First-principles data

Within r2SCAN shifted to the HSE06 gap, La<sub>2</sub>O<sub>2</sub>(CN<sub>2</sub>) (lanthanum dioxymonocyanamide) (space group P6<sub>3</sub>/mmc) is found to have a refractive index n (λ → ∞) of 1.96, a high-frequency dielectric constant ε<sub>∞</sub> of 3.85, a refractive index n (λ = 589 nm) of 2.00, a zero-frequency electronic birefringence Δn(0) of 0.298, a birefringence (λ = 589 nm) of 0.328 and an Abbe number V<sub>d</sub> of 33. Within r2SCAN+rVV10 shifted to the HSE06 gap, C<sub>11</sub>H<sub>20</sub>AuClN<sub>4</sub>O (space group P-1) is found to have a refractive index n (λ → ∞) of 1.75, a high-frequency dielectric constant ε<sub>∞</sub> of 3.07, a refractive index n (λ = 589 nm) of 1.79, a zero-frequency electronic birefringence Δn(0) of 0.198, a birefringence (λ = 589 nm) of 0.221 and an Abbe number V<sub>d</sub> of 24. KCaNpBr<sub>6</sub> (space group P-31c) was studied in r2SCAN+rVV10 shifted to the HSE06 gap, where its refractive index n (λ → ∞) equals 1.70, its high-frequency dielectric constant ε<sub>∞</sub> equals 2.90, its refractive index n (λ = 589 nm) equals 1.73, its zero-frequency electronic birefringence Δn(0) equals 0.033, its birefringence (λ = 589 nm) equals 0.038 and its Abbe number V<sub>d</sub> equals 38. Within r2SCAN+U+rVV10 shifted to the HSE06 gap, RbAgMnCl<sub>5</sub> (space group C2/c) is found to have a refractive index n (λ → ∞) of 2.64, a high-frequency dielectric constant ε<sub>∞</sub> of 6.98, a zero-frequency electronic birefringence Δn(0) of 1.867, a birefringence (λ = 589 nm) of 1.445, an E<sub>onset</sub> (direct absorption, α = 1/μm) of 1.16 eV and a calculated onset energy in excess of the band gap E<sub>g</sub> of 0.02 eV. Within r2SCAN shifted to the HSE06 gap, Ba2MoN3 (space group P-1) is found to have a refractive index n (λ → ∞) of 2.61, a high-frequency dielectric constant ε<sub>∞</sub> of 6.79, a refractive index n (λ = 589 nm) of 2.89, a zero-frequency electronic birefringence Δn(0) of 0.227, a birefringence (λ = 589 nm) of 0.407 and an E<sub>onset</sub> (direct absorption, α = 1/μm) of 1.46 eV. Within r2SCAN shifted to the HSE06 gap, KLi<sub>3</sub>GeO<sub>4</sub> (space group P-1) is found to have a refractive index n (λ → ∞) of 1.65, a high-frequency dielectric constant ε<sub>∞</sub> of 2.72, a refractive index n (λ = 589 nm) of 1.67, a zero-frequency electronic birefringence Δn(0) of 0.007, a birefringence (λ = 589 nm) of 0.008 and an Abbe number V<sub>d</sub> of 54. Sr2YFe3O8 (space group P4/mmm) was studied in r2SCAN+U shifted to the HSE06 gap, where its refractive index n (λ → ∞) equals 2.10, its high-frequency dielectric constant ε<sub>∞</sub> equals 4.42, its refractive index n (λ = 589 nm) equals 2.18, its zero-frequency electronic birefringence Δn(0) equals 0.003, its birefringence (λ = 589 nm) equals 0.004 and its E<sub>onset</sub> (direct absorption, α = 1/μm) equals 3.43 eV. Within r2SCAN+rVV10 shifted to the HSE06 gap, Hg<sub>3</sub>HfSe<sub>2</sub>Cl<sub>6</sub> (space group P-3m1) is found to have a refractive index n (λ → ∞) of 2.11, a high-frequency dielectric constant ε<sub>∞</sub> of 4.47, a refractive index n (λ = 589 nm) of 2.20, a zero-frequency electronic birefringence Δn(0) of 0.085, a birefringence (λ = 589 nm) of 0.101 and an Abbe number V<sub>d</sub> of 18. Within r2SCAN+U shifted to the HSE06 gap, NaMgTiCl<sub>6</sub> (space group C2/c) is found to have a refractive index n (λ → ∞) of 1.75, a high-frequency dielectric constant ε<sub>∞</sub> of 3.07, a refractive index n (λ = 589 nm) of 1.79, a zero-frequency electronic birefringence Δn(0) of 0.037, a birefringence (λ = 589 nm) of 0.045 and an E<sub>onset</sub> (direct absorption, α = 1/μm) of 2.87 eV. Within r2SCAN shifted to the HSE06 gap, CdSeO<sub>4</sub> (cadmium selenate) (space group Pmn2<sub>1</sub>) is found to have a refractive index n (λ → ∞) of 1.81, a high-frequency dielectric constant ε<sub>∞</sub> of 3.29, a refractive index n (λ = 589 nm) of 1.84, a zero-frequency electronic birefringence Δn(0) of 0.035, a birefringence (λ = 589 nm) of 0.036 and an Abbe number V<sub>d</sub> of 42. Within r2SCAN+rVV10 shifted to the HSE06 gap, C<sub>14</sub>H<sub>16</sub>N<sub>10</sub>O<sub>8</sub>S<sub>2</sub> (space group P-1) is found to have a refractive index n (λ → ∞) of 1.77, a high-frequency dielectric constant ε<sub>∞</sub> of 3.12, a refractive index n (λ = 589 nm) of 1.82, a zero-frequency electronic birefringence Δn(0) of 0.393, a birefringence (λ = 589 nm) of 0.471 and an Abbe number V<sub>d</sub> of 15. Within r2SCAN shifted to the HSE06 gap, La<sub>2</sub>NSeF (space group C2/m) is found to have a refractive index n (λ → ∞) of 2.34, a high-frequency dielectric constant ε<sub>∞</sub> of 5.49, a refractive index n (λ = 589 nm) of 2.47, a zero-frequency electronic birefringence Δn(0) of 0.105, a birefringence (λ = 589 nm) of 0.132 and an Abbe number V<sub>d</sub> of 13. Within r2SCAN shifted to the HSE06 gap, BaSb<sub>2</sub>B<sub>2</sub>O<sub>7</sub> (space group R32) is found to have a refractive index n (λ → ∞) of 1.99, a high-frequency dielectric constant ε<sub>∞</sub> of 3.96, a refractive index n (λ = 589 nm) of 2.06, a zero-frequency electronic birefringence Δn(0) of 0.172, a birefringence (λ = 589 nm) of 0.219 and an Abbe number V<sub>d</sub> of 19. SmSbO<sub>4</sub> (samarium orthoantimonate) (space group P2<sub>1</sub>/c) was studied in r2SCAN shifted to the HSE06 gap, where its refractive index n (λ → ∞) equals 1.96, its high-frequency dielectric constant ε<sub>∞</sub> equals 3.83, its refractive index n (λ = 589 nm) equals 1.99, its zero-frequency electronic birefringence Δn(0) equals 0.045, its birefringence (λ = 589 nm) equals 0.046 and its Abbe number V<sub>d</sub> equals 39. NaGd<sub>2</sub>OsO<sub>6</sub> (space group P2<sub>1</sub>/c) was studied in r2SCAN shifted to the HSE06 gap, where its refractive index n (λ → ∞) equals 2.15, its high-frequency dielectric constant ε<sub>∞</sub> equals 4.64, its refractive index n (λ = 589 nm) equals 2.24, its zero-frequency electronic birefringence Δn(0) equals 0.055, its birefringence (λ = 589 nm) equals 0.052 and its E<sub>onset</sub> (direct absorption, α = 1/μm) equals 2.74 eV. Within r2SCAN shifted to the HSE06 gap, Rb2PbCr2O8 (space group R-3m) is found to have a refractive index n (λ → ∞) of 2.05, a high-frequency dielectric constant ε<sub>∞</sub> of 4.21, a refractive index n (λ = 589 nm) of 2.14, a zero-frequency electronic birefringence Δn(0) of 0.047, a birefringence (λ = 589 nm) of 0.078 and an Abbe number V<sub>d</sub> of 16. Tl<sub>2</sub>Cr<sub>2</sub>O<sub>7</sub> (thallium dichromate) (space group P-1) was studied in r2SCAN shifted to the HSE06 gap, where its refractive index n (λ → ∞) equals 2.22, its high-frequency dielectric constant ε<sub>∞</sub> equals 4.92, its refractive index n (λ = 589 nm) equals 2.36, its zero-frequency electronic birefringence Δn(0) equals 0.156, its birefringence (λ = 589 nm) equals 0.215 and its Abbe number V<sub>d</sub> equals 10. Experimentally, Te (P3121) has an electronic permittivity of 23 (in the basal plane) and a size of the birefringence of 1.45 (single crystal). Experimentally, Te (trigonal, P3121) has a refractive index of 4.8 (polycrystal, extrapolated to infinite wavelength). Te (tellurium) (space group R-3m) was studied in r2SCAN+rVV10 shifted to the HSE06 gap, where its refractive index n (λ → ∞) equals 5.75, its high-frequency dielectric constant ε<sub>∞</sub> equals 33.1, its refractive index n (λ = 589 nm) equals 5.31, its zero-frequency electronic birefringence Δn(0) equals 0.266, its birefringence (λ = 589 nm) equals 2.245 and its E<sub>onset</sub> (direct absorption, α = 1/μm) equals 0.77 eV. Within r2SCAN+rVV10 shifted to the HSE06 gap, C<sub>10</sub>H<sub>8</sub>N<sub>14</sub>Zn (space group P-1) is found to have a refractive index n (λ → ∞) of 1.88, a high-frequency dielectric constant ε<sub>∞</sub> of 3.55, a refractive index n (λ = 589 nm) of 1.95, a zero-frequency electronic birefringence Δn(0) of 0.533, a birefringence (λ = 589 nm) of 0.599 and an Abbe number V<sub>d</sub> of 19. Within r2SCAN+U shifted to the HSE06 gap, Ba<sub>2</sub>Sr<sub>6</sub>MnTi<sub>7</sub>O<sub>22</sub> (space group Cmm2) is found to have a refractive index n (λ → ∞) of 2.30, a high-frequency dielectric constant ε<sub>∞</sub> of 5.29, a refractive index n (λ = 589 nm) of 2.60, a zero-frequency electronic birefringence Δn(0) of 0.200, a birefringence (λ = 589 nm) of 0.598 and an E<sub>onset</sub> (direct absorption, α = 1/μm) of 2.26 eV. alpha-CoV2O6 (space group C2/m) was studied in r2SCAN+U shifted to the HSE06 gap, where its refractive index n (λ → ∞) equals 2.38, its high-frequency dielectric constant ε<sub>∞</sub> equals 5.66, its refractive index n (λ = 589 nm) equals 2.52, its zero-frequency electronic birefringence Δn(0) equals 0.246, its birefringence (λ = 589 nm) equals 0.299 and its Abbe number V<sub>d</sub> equals 12. Experimentally, ZnCr2Se4 (Fd-3m) has an electronic permittivity of 7.8 (antiferromagnetic distorted spinel, single crystal, Lorentz fit of infrared reflectivity up to 5000 cm-1). Within r2SCAN shifted to the HSE06 gap, spinel ZnCr<sub>2</sub>Se<sub>4</sub> is found to have a refractive index n (λ → ∞) of 3.00, a high-frequency dielectric constant ε<sub>∞</sub> of 9.00, a refractive index n (λ = 589 nm) of 3.69, an E<sub>onset</sub> (direct absorption, α = 1/μm) of 1.96 eV, a calculated onset energy in excess of the band gap E<sub>g</sub> of 0.78 eV and an E<sub>onset</sub> (direct absorption, α = 10/μm) of 2.28 eV. Within r2SCAN+rVV10 shifted to the HSE06 gap, NaAg<sub>2</sub>InBr<sub>6</sub> (space group R3) is found to have a refractive index n (λ → ∞) of 2.01, a high-frequency dielectric constant ε<sub>∞</sub> of 4.03, a refractive index n (λ = 589 nm) of 2.08, a zero-frequency electronic birefringence Δn(0) of 0.008, a birefringence (λ = 589 nm) of 0.007 and an E<sub>onset</sub> (direct absorption, α = 1/μm) of 3.09 eV. Within r2SCAN shifted to the HSE06 gap, NaLiCu2O4 (space group Cm) is found to have a refractive index n (λ → ∞) of 2.13, a high-frequency dielectric constant ε<sub>∞</sub> of 4.54, a refractive index n (λ = 589 nm) of 2.28, a zero-frequency electronic birefringence Δn(0) of 0.840, a birefringence (λ = 589 nm) of 1.005 and an E<sub>onset</sub> (direct absorption, α = 1/μm) of 2.40 eV. CoInO3 (space group Pnma) was studied in r2SCAN+U shifted to the HSE06 gap, where its refractive index n (λ → ∞) equals 2.37, its high-frequency dielectric constant ε<sub>∞</sub> equals 5.60, its refractive index n (λ = 589 nm) equals 2.49, its zero-frequency electronic birefringence Δn(0) equals 0.033, its birefringence (λ = 589 nm) equals 0.045 and its Abbe number V<sub>d</sub> equals 14. RbAgUS<sub>3</sub> (space group Cmcm) was studied in r2SCAN+rVV10 shifted to the HSE06 gap, where its refractive index n (λ → ∞) equals 2.27, its high-frequency dielectric constant ε<sub>∞</sub> equals 5.16, its refractive index n (λ = 589 nm) equals 2.41, its zero-frequency electronic birefringence Δn(0) equals 0.270, its birefringence (λ = 589 nm) equals 0.394 and its E<sub>onset</sub> (direct absorption, α = 1/μm) equals 2.54 eV. Within r2SCAN+rVV10 shifted to the HSE06 gap, Ba<sub>2</sub>MnPaS<sub>5</sub> (space group Cmc2<sub>1</sub>) is found to have a refractive index n (λ → ∞) of 2.28, a high-frequency dielectric constant ε<sub>∞</sub> of 5.19, a refractive index n (λ = 589 nm) of 2.38, a zero-frequency electronic birefringence Δn(0) of 0.099, a birefringence (λ = 589 nm) of 0.152 and an E<sub>onset</sub> (direct absorption, α = 1/μm) of 1.98 eV. Zn<sub>2</sub>Ni<sub>3</sub>O<sub>8</sub> (space group P6<sub>3</sub>mc) was studied in r2SCAN+U shifted to the HSE06 gap, where its refractive index n (λ → ∞) equals 2.88, its high-frequency dielectric constant ε<sub>∞</sub> equals 8.32, its refractive index n (λ = 589 nm) equals 3.60, its zero-frequency electronic birefringence Δn(0) equals 0.214, its birefringence (λ = 589 nm) equals 0.395 and its E<sub>onset</sub> (direct absorption, α = 1/μm) equals 2.10 eV. Cs<sub>2</sub>CaMgBi<sub>2</sub> (space group P-4m2) was studied in r2SCAN+rVV10 shifted to the HSE06 gap, where its refractive index n (λ → ∞) equals 2.79, its high-frequency dielectric constant ε<sub>∞</sub> equals 7.76, its refractive index n (λ = 589 nm) equals 3.48, its zero-frequency electronic birefringence Δn(0) equals 0.065, its birefringence (λ = 589 nm) equals 0.181 and its E<sub>onset</sub> (direct absorption, α = 1/μm) equals 1.40 eV. C13H16N4O3 (space group P-1) was studied in r2SCAN+rVV10 shifted to the HSE06 gap, where its refractive index n (λ → ∞) equals 1.69, its high-frequency dielectric constant ε<sub>∞</sub> equals 2.85, its refractive index n (λ = 589 nm) equals 1.72, its zero-frequency electronic birefringence Δn(0) equals 0.282, its birefringence (λ = 589 nm) equals 0.313 and its Abbe number V<sub>d</sub> equals 32. Within r2SCAN shifted to the HSE06 gap, Bi<sub>2</sub>CuNbO<sub>6</sub> (space group P2<sub>1</sub>/c) is found to have a refractive index n (λ → ∞) of 2.50, a high-frequency dielectric constant ε<sub>∞</sub> of 6.24, a refractive index n (λ = 589 nm) of 2.67, a zero-frequency electronic birefringence Δn(0) of 0.097, a birefringence (λ = 589 nm) of 0.115 and an E<sub>onset</sub> (direct absorption, α = 1/μm) of 2.78 eV. Within r2SCAN shifted to the HSE06 gap, SrCeO3 (space group Pnma) is found to have a refractive index n (λ → ∞) of 2.03, a high-frequency dielectric constant ε<sub>∞</sub> of 4.11, a refractive index n (λ = 589 nm) of 2.08, a zero-frequency electronic birefringence Δn(0) of 0.020, a birefringence (λ = 589 nm) of 0.021 and an Abbe number V<sub>d</sub> of 25.